Simulation summary

formula, space group, system, expt., functional, remark, theoretical bandgap energy [eV]
CrPSe3, P21/m, -, -, r²SCAN+rVV10, -, 0.4
monoclinic NaNpO(PO4), #15, -, -, HSE, -, 3.2
orthorhombic Zn3SeTe2, #21, +0.75% biaxial strain parallel to (001), -, HSE, -, 1.1
monoclinic SrCrF6, #12, -, -, HSE, -, 3.0
tetragonal ScNi8, #139, -, -, r²SCAN, -, 0.0
Cu2ZnSiTe4, I-4, -, "Cu2ZnSiTe4 (stannite, I-42m): band gap = 1.47 eV (300 K, direct)", DD-r²SCANH with spin-orbit coupling, -, 1.0
YbMg2Bi2, P-3m1, -, "band gap = 0.2 eV (powder, thermal gap from Arrhenius fit of intrinsic resistivity)", r²SCAN+rVV10, -, 0.0
monoclinic Rb2TlMo3F12, #12, -, -, HSE, -, 3.4
trigonal ordered AlP0.875As0.125, #156, -, -, HSEsol, -, 2.3
tetragonal LiYH4, #112, -, -, HSE, -, 3.3
hexagonal Al4SiC4, #186, -, "band gap = 2.5 eV (hexagonal wurtzite-type Al4SiC4, phase modulated spectroscopic ellipsometry)", r²SCAN, -, 0.6
orthorhombic ordered In0.25Al0.75P, #38, -2% biaxial strain parallel to (100), -, LDA, -, 1.3
tetragonal VPt, #123, -, -, HSE12s, -, 0.0
Mg2Pb, Pnma, -, -, HSE, -, 0.0
BaGa2O4, P21, -, -, HSE, -, 5.0
orthorhombic LiDyZrS4, #74, -, -, r²SCAN, 4f levels left out, 1.5
monoclinic Mo4CrW5Co2, #12, keeping the Mo4Mn5CrCo2 lattice, -, GGA-PBEsol, -, 0.0
monoclinic Pb3Os2O8, #3, -, -, r²SCAN, -, 0.1
monoclinic CsTl2TiBr6, #12, -, -, HSE, -, 2.6
orthorhombic ZnGaON, #26, -, -, r²SCAN, -, 0.8
triclinic BaAl2(P2O7)2, #2, -, -, GW (G₀W₀@r²SCAN), -, 9.1
monoclinic Na4CdTeO6, #5, -, -, HSE, -, 3.6
orthorhombic In2Ga3Sb3As2, #44, -, -, G0W0 with spin-orbit coupling, -, 0.3
monoclinic Sr3Ir2Ga4(010) slab, #12, 8.9 Å thin film, -, vdW-DF, -, 0.0
monoclinic Mg3V2O8 (magnesium orthovanadate), #12, -, "Mg3V2O8 (Cmce): optical gap = 3.85 eV (fundamental absorption boundary, optical absorption)", HSE, -, 4.7
orthorhombic Cu2ZnPbS4, #40, -, -, TPSS, -, 0.0
orthorhombic RbMgGaF6, #74, -, -, HSE, -, 8.0
trigonal Ag2MgTe2, #164, -, -, HSE, -, 1.3
rhombohedral Na2AgTlCl6, #146, -, -, HSE, -, 2.3
trigonal La3Al2CrO9, #164, -, -, r²SCAN+U, -, 2.9
rhombohedral Rb3Np3ZrSe8, #166, -, -, HSE, -, 1.3
CsGeICl2, Cm, -, -, HSE, -, 1.4